Computed values

Task: estimate the DFT-r2SCAN result for MgTi2V (P4/mmm).
Answer: mean Bader basin volume (Mg) 8.8 Å³, mean Bader basin volume (Ti) 19.2 Å³ and mean Bader basin volume (V) 21.5 Å³

Task: estimate the r²SCAN+U result for MnV(PO4)2(OH)2 (P-1).
Answer: energy above hull 46 meV/atom and density 3.33 g/cm³

Task: estimate the EAM (force field) result for WNi3 (Pm-3n).
Answer: bulk modulus 187 GPa

Q: What does DFT-r2SCAN give for the (111) surface of Zr2ReIn (Fm-3m)?
A: The work function is 4.04 eV.

Task: estimate the DFT-HSE06 result for Na5Ca7Co4N12 (Pm).
Answer: calculated band gap 1.32 eV

Q: What does DFT-HSE06 give for CuTaO3 (R-3)?
A: The calculated band gap is 2.98 eV.
Experiment gives CuTaO3 (R-3c) a band gap of 2.23 eV (powder, diffuse reflectance).

Task: estimate the DFT-r2SCAN result for a crystalline Ni3Ti/a-HfO2 gate stack (remark: a learned potential made the glass; this method failed its lab check).
Answer: effective work function 4.045 eV

Task: estimate the r²SCAN+rVV10 result for a CsCl-type TbMg(111)/monoclinic CaGa4O7(100) junction.
Answer: shortest distance across 2.04 Å and interface dipole -0.942 eV

Task: estimate the DFT-r2SCAN result for Sc2CrIr5B2 (P4/mbm).
Answer: mean phonon frequency (Sc) 232 cm-1, mean phonon frequency (Cr) 243 cm-1, mean phonon frequency (Ir) 136 cm-1 and mean phonon frequency (B) 509 cm-1

Task: estimate the DFT-HSE06 result for the arsenic–gallium complex (AsTe–GaCd) in zinc-blende cadmium telluride (F-43m).
Answer: net spin moment (charge 0) 0 μB

Task: estimate the r²SCAN+U result for SrVF4 (C2/c).
Answer: elastic constant (C46) -1.8 GPa

Task: estimate the DFT-r2SCAN result for BaAs2O6 (P6_3/mcm).
Answer: nearest neighbours (As–O) 1.84 Å and nearest neighbours (Ba–O) 2.67 Å

Q: What does r²SCAN+rVV10 give for a cubic indium antimonide (110)/B1 sodium iodide (110) junction, coincidence cell 3?
A: The work of separation is 0.502 J/m², the shortest distance across is 3.09 Å and the interface dipole is 0.635 eV.

Q: What does DFT-r2SCAN give for C substituting for Ge (site 1 of 3) in Ge3Si (Pmma) (1 in 24)?
A: The lattice constant a is 3.917 Å, the lattice constant b is 3.926 Å, the lattice constant c is 11.06 Å, the mean distance from the doped site to its 4 nearest neighbours is 2.100 Å and the change in volume per atom is -3.586 %.

Q: What does DFT-HSE06 give for Li4CoTiO6 (C2)?
A: The calculated least direct gap is 3.03 eV.

Task: estimate the r²SCAN+rVV10 result for Rb2IrBr5Cl (I4mm).
Answer: magnetisation 0.044 T and spin polarisation at Fermi level -100 %

Task: estimate the r²SCAN+D3(BJ) result for InGeS3 (P-31m).
Answer: hole mass (harmonic mean over directions) 1.242 m_e, shear modulus (Hill average) 19.48 GPa, Young's modulus (Hill average) 49.22 GPa, elastic constant C11 123.5 GPa and elastic constant C12 38.26 GPa

Task: estimate the DFT-r2SCAN result for Nb2Fe5GaB2 (P4/mbm).
Answer: volume 11.2 Å³ per atom

Task: estimate the DFT-r2SCAN result for Y8C4O3 (C2/m).
Answer: reflectance (450 nm) 26 %, reflectance (550 nm) 31 %, reflectance (633 nm) 34 % and reflectance (650 nm) 35 %

Q: What does DFT-r2SCAN give for V8MoCr2 (C2/m)?
A: The formation energy is -0.01 eV per atom.

Q: What does DFT-r2SCAN give for SnP4 (P2_1/c)?
A: The elastic constant (C46) is 5.8 GPa.

Task: estimate the DFT-r2SCAN result for MgZr2Pt4Zn (R-3m) (R-3m order with 100% unlike pairs).
Answer: volume 16.9 Å³ per atom

Q: What does DFT-r2SCAN give for ScTi2Sb (Cmcm) (remark: The state that began with all its spins parallel has lost its moments, and lies 4.0 meV per spin above this order in r2SCAN, which is far less than parallel spins do in the model. So its spins don't follow the model, and none of these values can be relied on)?
A: The Curie Weiss temperature is -437 K.

Task: estimate the r²SCAN+U result for Sr5Cr5O14 (R-3m) (remark: has imaginary modes; may be too low, without LO-TO splitting).
Answer: highest phonon frequency 861 cm-1